CaCuF4 (I41/a) by DFT (r2SCAN) => closest Cu–F contact distance 1.89 angstrom, closest Ca–F contact distance 2.29 angstrom
Y2Au2Zn3 (C2/m) by DFT (r2SCAN) => Y 4d projected DOS at the Fermi level (states/eV per Y atom) 0.90, Au 5d projected DOS at the Fermi level (states/eV per Au atom) 0.058, Zn 3d projected DOS at the Fermi level (states/eV per Zn atom) 0.007
Cd6FeO8 (I4/mmm) by r2SCAN+U => VBM offset between the two spin channels 0.09 eV, opposite-spin conduction band edge above the CBM 0.32 eV
SrMgSe2 (R-3m) by r2SCAN+rVV10 => Sr phonon band center 124 cm⁻¹, Mg phonon band center 181 cm⁻¹, Se phonon band center 130 cm⁻¹
Hf2Cr3Fe (C2/m) by DFT (r2SCAN) => magnetization M 0.42 Bohr magnetons per atom
zircon-type HfSiO4, O-site N next to O-site N (N_O–N_O) by hybrid DFT (HSE06) (remark: the host may rearrange around N_O–N_O(+3)) => total magnetic moment in charge state +3 1 μ_B
HfLuB4 (Pmmm) by DFT (r2SCAN) => θD from elastic constants 683.3 K
Rb2SnCl4I2 (I4/mmm) by GW (G₀W₀@r2SCAN) => photon energy at which the absorption coefficient reaches 10 μm⁻¹ 4.834 eV, 589 nm reflectivity 7.640 %, RI at 589 nm 1.764, extinction coefficient k at 589 nm 0.000, RI at 193 nm 1.924, extinction coefficient k at 193 nm 0.055
Ca3Ag6Sn5 (Immm) by DFT (r2SCAN) => ρλ figure of merit along the worst transport axis 26.7 ×10⁻¹⁶ Ω m²
2H-WTe2 (P63/mmc), at p = 2 GPa by hybrid DFT (HSE06) => calculated VBM–CBM gap 1.09 eV; vs experimental value: WTe2 (1T' monolayer, Pmn21): band gap 0.06 eV (monolayer, film, doped, ARPES)
Nb6MoW3 (Amm2) by DFT (r2SCAN) => mean density of states in a window of roughly ±0.4 eV centred on EF 0.861 states/eV per atom, maximum phonon frequency at Γ (simulation cell) 245.9 cm⁻¹, Nb3Mo2–Nb3W2 mixing energy (I4/mmm endmembers as reference) 0.504 meV per atom
non-crystalline Al2O3, O-site P (P_O) by hybrid DFT (HSE06) (remark: this method failed its lab check; a learned potential made the glass) => site-to-site spread (1σ) of the (+1/0) transition level above the valence band maximum 0.60 eV, site-to-site spread (1σ) of the (0/-1) transition level above the valence band maximum 0.35 eV, site-to-site spread (1σ) of the (+1/-1) transition level above the valence band maximum 0.28 eV
TaNb2VSe8 (R3m) by r2SCAN + SOC => magnetic anisotropy constant K -4.91 MJ/m³, MCA energy -2.0 meV per magnetic atom, spin magnetization μ₀M 0.16 T
TlMo3Te3(23-50) surface (P63/m) by r2SCAN+rVV10 => surface energy σ 0.32 J/m^2
Ta2PdSe6 (C2/m) by r2SCAN+rVV10 => calculated VBM–CBM gap 0.00 eV; vs experimental value: band gap 0 eV (a metal, no gap)
FeSbSe (P21/c) by r2SCAN shifted to the HSE06 gap => calculated excess of the optical onset over the energy gap 0.31 eV, energy at which direct absorption first reaches 10 per micrometre 1.65 eV, α at 589 nm (direct transitions only) 25 per μm, ideal solar conversion efficiency of a 0.5 micron thick PV cell without phonon-assisted absorption 24.1 %
YIrGa3 (P21/m) by DFT (r2SCAN) => closest Ir–Ga contact distance 2.49 angstrom, closest Y–Ga contact distance 2.97 angstrom
SrGaF5 (P212121) by hybrid DFT (HSE06) => calculated VBM–CBM gap 8.39 eV
Sr2TaVO6 (I4/m) by r2SCAN+U => elastic stiffness constant C16 -2.6 GPa
diamond-cubic Ge (Fd-3m), C on a lattice site next to H at an interstitial site (C_Ge–H_i) by DFT (r2SCAN) => (1-/0) charge transition level above the VBM 0.33 eV
CaIrO3 (Cmcm), Ca and Ir on each other's sites, charge: 0 by DFT (r2SCAN) => defect formation energy E_form of a closely spaced antisite pair 4.11 eV
Sb2(SeO3)3 (P21/c) by DFT (r2SCAN) => STH level depth 1.94 eV, stabilisation energy of the self-trapped hole relative to the delocalised hole 0.78 eV
ordered Hf0.5Zr0.5Sb0.5P0.5 (P-3m1) by DFT (r2SCAN) => closest Hf–P contact distance 2.58 angstrom, closest Zr–P contact distance 2.60 angstrom, closest Hf–Sb contact distance 2.93 angstrom
TiPdZn6 (P4/mmm) by DFT (r2SCAN) => unscreened plasma energy of the conduction electrons 4.79 eV, lowest bare plasma energy over all polarisations 3.26 eV, lowest plasmon excitation energy 14.09 eV, αs (opaque sample) 40 %, luminous transmittance of a 10 nm thick film 19 %, hyperbolic window width 0.00 eV
TiNb2V2O6(310) surface (Cmcm) by r2SCAN+U => surface energy σ 1.74 J/m^2
FeRh5Pt6 (Immm) by DFT (r2SCAN) => magnetization M 0.00 Bohr magnetons per atom
Ta3CSe3 (R-3) by r2SCAN+rVV10 => elastic shear modulus 33.4 GPa, Young's modulus (Y) 85.4 GPa, Poisson ratio (ν) 0.28, D_calc 10.2 g/cc, bulk modulus B 54.0 GPa, universal elastic anisotropy (AU) 4.0
SrVO3/ZnO (000-1) Schottky junction by r2SCAN with HSE06 band edges (remark: this method failed its lab check) => n-type Schottky barrier 1.77 eV, p-type Schottky barrier 0.73 eV
CuAgHgSiTe4 (I-4) by DFT (PBEsol) => bulk modulus B 52 GPa
Hf3ZrN (Pm-3m) by DFT (r2SCAN) => atomic volume 18.3 Å3/atom
Mg6GeO8 (Fm-3m), (001)-plane biaxial strain: -3% by DFT (PBEsol) => minimum optical phonon frequency ω_min at the Γ point (imaginary modes negative) 203.8 cm⁻¹, direction-averaged lattice contribution to the thermal conductivity at 300 K 16.97 W/m-K, κL perpendicular to c at 300 K 18.39 W/m-K, c-axis κ_lat at 300 K 14.12 W/m-K, mean κ_lat of the monoisotopic crystal at T = 300 K 17.52 W/m-K
ordered CaZr0.5Ti0.5SiO5 (P-1), O monovacancy (V_O), Wyckoff 2i, x = 0.27, y = 0.39, z = 0.11, growth conditions giving the defect its lowest formation energy by r2SCAN with HSE06 band edges (remark: further charges may be stable) => formation energy at the VBM for charge state +2 -5.79 eV, formation energy at the VBM for charge state +1 -2.00 eV, formation energy at the VBM for charge state 0 2.05 eV